When trigonal SrAg2Se2 (strontium silver selenide) (space group P-3m1) (at the lattice parameters of SrAg2S2) is calculated with PBEsol, the lowest zone-center optical phonon frequency (negative if imaginary) is 67.35 cm-1.

When hexagonal TmAgSi (thulium silver silicide) (space group P-62m) is calculated with HSE06, the intrinsic conductivity normalised by the relaxation time τ at 300 K is 42 ×10¹⁸ per Ω m s, the intrinsic conductivity normalised by the relaxation time τ at 600 K is 45 ×10¹⁸ per Ω m s and the intrinsic conductivity normalised by the relaxation time τ at 900 K is 50 ×10¹⁸ per Ω m s.

When trigonal Co2GaGe2 (cobalt gallium germanide) (space group P-3m1) is calculated with r²SCAN, the avg. Bader vol. (Co) is 11.9 Å³, the avg. Bader vol. (Ga) is 12.8 Å³ and the avg. Bader vol. (Ge) is 15.2 Å³.

We ran r²SCAN on orthorhombic intermetallic CoGa2Al6 (space group Immm) and found that its avg. Bader charge (Co) is -4.42 e, its avg. Bader charge (Ga) is -2.45 e and its avg. Bader charge (Al) is 1.56 e.

We ran r²SCAN on LaScMgGe2 (space group I-4m2) and found that its wavelength of the dip in R(λ) is 400 nm and its reflectivity at the dip wavelength is 41 %.

We ran HSE06 on H in an interstitial position in β-tungsten disilicide and found that its (+1/0) defect level above the top of the valence band is 0.44 eV and its donor ionization energy (+1/0) is 0.00 eV.

When orthorhombic Sc2Ge5 (scandium germanide) (space group Pmmn) is calculated with r²SCAN, the shortest Ge–Ge bond length is 2.49 Å and the nearest-neighbour Sc–Ge distance is 2.80 Å.

We ran r²SCAN on orthorhombic Y2CoSi3 (yttrium cobalt silicide) (space group Fmmm) and found that its Y 4d projected DOS at the Fermi level (states/eV per Y atom) is 0.40, its Co 3d projected DOS at the Fermi level (states/eV per Co atom) is 0.72 and its Si 3p projected DOS at the Fermi level (states/eV per Si atom) is 0.13.

We ran r²SCAN on triclinic intermetallic Ag2Au3Sn2 (space group P-1) and found that its real permittivity ε′ at 633 nm is -11 and its dielectric loss factor ε″ at 633 nm wavelength is 23.

When cubic Zr4Os2N (zirconium osmium nitride) (space group Fd-3m) is calculated with r²SCAN, the L* (CIELAB colour) is 80, the a* (CIELAB colour) is -2, the yellowness (b*) is 4 and the C* is 5.

When Pt12Ga3Si (space group P4/mmm) is calculated with r²SCAN, the C_abs/V of a small sphere in water (400–700 nm) is 8.3 μm²/μm³ and the C_abs/V of a small sphere in water (700–1350 nm) is 2.3 μm²/μm³.

We ran r²SCAN+SOC on p-type carriers in orthorhombic ordered Hg0.5Cd0.5Se (space group Pmn2_1) (remark: The undoped crystal's own electrons and holes change the coefficient by 10 μV/K or more up to 10¹⁸ per cm³ at 300 K, up to 10¹⁹ at 600 K and up to 10²⁰ at 900 K, and the second set's often at heavier doping and lower temperature too. Those values, of which some even have their sign reversed, hang on the gap, and on giving electrons and holes the same relaxation time. r2SCAN usually makes a gap too narrow. HSE06 gives these bands a gap of 0.56 eV) and found that its S at carrier concentration 1e+18 cm⁻³ and T = 900 K is -99 μV K⁻¹, its S at carrier concentration 1e+19 cm⁻³ and T = 900 K is -12 μV K⁻¹, its S at carrier concentration 1e+20 cm⁻³ and T = 900 K is 247 μV K⁻¹ and its S at carrier concentration 1e+21 cm⁻³ and T = 900 K is 124 μV K⁻¹.

We ran r²SCAN on Zr3In on AlGaN2(10-10) and found that its γ_int is -0.83 J/m2.

When monoclinic intermetallic Sr3PdZn (space group P2_1/m) is calculated with r²SCAN, the C11 is 44.1 GPa, the C12 is 15.6 GPa, the C13 is 9.6 GPa, the C22 is 38.7 GPa, the C23 is 19.4 GPa and the C33 is 28.2 GPa.

We ran HSE06 on monoclinic Ba3Sr2ZnO6 (barium strontium zinc oxide) (space group C2) and found that its formation energy is -2.39 eV atom⁻¹.

We ran r²SCAN on orthorhombic intermetallic Zr3Ru (space group Cmcm) and found that its magnetization M is 0.00 μ_B/atom.

We ran r²SCAN on monoclinic silver permanganate (space group P2_1/c) and found that its band-gap shift per unit pressure is -103 meV/GPa, its theoretical band-gap deformation potential dE_g/d ln V is 3.41 eV, its theoretical aV (lowest direct gap) is 3.40 eV and its hydrostatic bulk modulus is 33.1 GPa.

When a film of ZnGa2O4(111) (Fd-3m) on K2Te(111) (Fm-3m) is calculated with r²SCAN+rVV10, the work of separation W_sep is 1.66 J/m2, the minimum interfacial distance is 2.49 Å and the interface dipole potential step ΔV is 1.20 eV.

When Sr2Zn4AlGaGe2 (space group Amm2) is calculated with HSE06, the near-Fermi-level density of states (DOS, window half-width ≈ 0.2 eV) is 0.196 states/eV per atom.

We ran HSE06 on Fr2NaCmF6 (space group Fm-3m) and found that its theoretical minimum direct band gap is 6.15 eV and its theoretical band gap including spin-orbit coupling is 5.41 eV.

We ran r²SCAN on tetragonal intermetallic Sr5Cd4In (space group P4/mmm) and found that its avg. Bader charge (Sr) is 1.26 e, its avg. Bader charge (Cd) is -1.24 e and its avg. Bader charge (In) is -1.36 e.

We ran r²SCAN on MgAl2O4 (space group R3m) and found that its E_hull is 19 meV/atom, its cohesive energy (E_coh) is 6.13 eV atom⁻¹ and its ρ_calc is 3.58 g/cc. When MgAl2O4 (Fd-3m) is measured, the cohesive energy is 6.101 eV per atom. When MgAl2O4 (spinel, Fd-3m) is measured, the density is 3.58 g/cm³.

We ran r²SCAN on C15 GdNi2 and found that its C11 is 176 GPa, its C12 is 99.6 GPa and its C44 is 57.2 GPa.

We ran r²SCAN shifted to the HSE06 gap on rhombohedral Li2LaNpO6 (lithium lanthanum neptunium oxide) (space group R-3) and found that its zero-frequency electronic refractive index is 2.06, its high-frequency dielectric constant ε∞ is 4.24, its real refractive index (589 nm) is 2.13, its long-wavelength Δn is 0.002, its birefringence (λ = 589 nm) is 0.005 and its Abbe number Vd is 19.

When α-PdSn2 is calculated with RPBE, the formation energy is -0.34 eV atom⁻¹. Measurements on it find a formation enthalpy of -150 kJ/mol, or -0.518 eV per atom (at 300 K, by direct drop calorimetry).

We ran r²SCAN on tetragonal Ca2Ni7ZnP3 (calcium nickel zinc phosphide) (space group I-4m2) and found that its ρ_calc is 6.06 g/cc, its energy relative to competing phases is 9 meV/atom, its cohesive energy (E_coh) is 4.38 eV atom⁻¹ and its total density of states (TDOS) at EF is 0.45 per eV per atom.

We ran PBEsol on orthorhombic NbNiSi (niobium nickel silicide) (space group Imma) and found that its near-Fermi-level density of states (DOS, window half-width ≈ 0.2 eV) is 0.668 states/eV per atom and its relative energy E_rel (reference: Pnma structure) is 64.36 meV/atom.

When tetragonal HfCoRu2B (hafnium cobalt ruthenium boride) (space group P4/mmm) is calculated with r²SCAN, the C11 is 479 GPa, the C12 is 120 GPa, the C13 is 110 GPa, the C33 is 450 GPa, the C44 is 102 GPa and the C66 is 132 GPa.

When p-type carriers in tetragonal magnesium germanium phosphide (space group P-4m2) is calculated with HSE06+SOC, the maximum PF/τ at 300 K is 39 ×10¹⁰ W/(m K² s), the maximum PF/τ at 600 K is 90 ×10¹⁰ W/(m K² s) and the maximum PF/τ at 900 K is 120 ×10¹⁰ W/(m K² s).

When tetragonal intermetallic YPd6Au2 (space group P4_2/mnm) is calculated with r²SCAN, the ε2^inter(3 eV) is 14 and the ε2^inter(5 eV) is 6.1.

When BaAuAl2 (space group Cmcm) is calculated with r²SCAN, the Ba 5p PDOS per atom integrated over occupied states is 6.0, the occupied Ba 5p band centre relative to EF is -13.90 eV, the Au 5d PDOS per atom integrated over occupied states is 9.6, the occupied Au 5d band centre relative to EF is -5.69 eV, the Al 3p PDOS per atom integrated over occupied states is 2.6 and the occupied Al 3p band centre relative to EF is -2.78 eV.

We ran r²SCAN on V3Pd4 (space group P6/mmm) and found that its avg. Bader charge (V) is 0.74 e and its avg. Bader charge (Pd) is -0.56 e.